Computed values

Formula & Space group & Theory & Result & experimental value \\
\hline
intermetallic Nb$_{3}$PdAg & I4mm & DFT-r2SCAN & convex hull distance ΔE$_{hull}$ 69 meV atom⁻¹; cohesive energy per atom 5.34 eV per atom; DOS at E$_{F}$ 0.56 per eV per atom; unrenormalised electronic heat capacity coefficient 6.60 mJ/(mol K²); mass density 9.51 g/cm3 & - \\
intermetallic MgIrGa$_{2}$ & Cmcm & DFT-r2SCAN & convex hull distance ΔE$_{hull}$ 63 meV atom⁻¹; cohesive energy per atom 4.11 eV per atom; DOS at E$_{F}$ 0.29 per eV per atom; unrenormalised electronic heat capacity coefficient 2.76 mJ/(mol K²); mass density 8.84 g/cm3; DFT+SOC formation energy -0.476 eV per atom & - \\
intermetallic TmCoGa$_{5}$ & P4/mmm & DFT-r2SCAN & convex hull distance ΔE$_{hull}$ 0.0 meV atom⁻¹; DOS at E$_{F}$ 0.25 per eV per atom; unrenormalised electronic heat capacity coefficient 4.20 mJ/(mol K²); mass density 8.27 g/cm3 & - \\
Hf3Fe4As4 & Pm & DFT-r2SCAN & convex hull distance ΔE$_{hull}$ 73 meV atom⁻¹; cohesive energy per atom 5.06 eV per atom; DOS at E$_{F}$ 0.27 per eV per atom; unrenormalised electronic heat capacity coefficient 6.9 mJ/(mol K²); mass density 9.70 g/cm3; DFT+SOC formation energy -0.581 eV per atom & - \\
magnesium boron nitride (Mg$_{3}$BN$_{3}$) & P4/mmm & DFT-r2SCAN & equilibrium volume at 300 K 10.84 A^3/atom; mass density at 300 K 2.75 g/cm3; bulk modulus K$_{0}$ in the static approximation 124 GPa; bulk modulus at 0 K 120 GPa; bulk modulus at 300 K 117 GPa; heat capacity C$_{p}$ at 300 K 124.6 J/(mol K) & Mg3BN3 (P63/mmc): volume 12.46 Å³/atom (diffraction); Mg3BN3 (tetragonal, high-pressure phase): density 2.75 g/cm³ \\
cristobalite-type boron arsenate (BAsO4) & - & r2SCAN, quasi-harmonic to first order, at constant pressure, with the electrons' part, if any & constant-pressure heat capacity C$_{p}$ at 300 K computed with the r2SCAN functional 87.6 J/(mol K) & - \\
AgMgCrF6 & P-31c & r2SCAN+U & entropy of lattice vibrations at 50 K 23.4 J/(mol K); entropy of lattice vibrations at 100 K 67.5 J/(mol K); entropy of lattice vibrations at 200 K 151.2 J/(mol K); entropy of lattice vibrations at 298 K 219.6 J/(mol K); entropy of lattice vibrations at 600 K 360.0 J/(mol K); entropy of lattice vibrations at 1000 K 471.6 J/(mol K) & - \\
calcium lanthanum sulfide (CaLa$_{5}$S$_{8}$) & I$\bar{4}$ & DFT-r2SCAN & convex hull distance ΔE$_{hull}$ 21 meV atom⁻¹; cohesive energy per atom 5.72 eV per atom; DOS at E$_{F}$ 0.53 per eV per atom; unrenormalised electronic heat capacity coefficient 17.6 mJ/(mol K²); mass density 4.94 g/cm3 & - \\